In the gas phase, Sc has an electron affinity of 0.18 eV as a free atom. Ti has an electron affinity of 0.076 eV.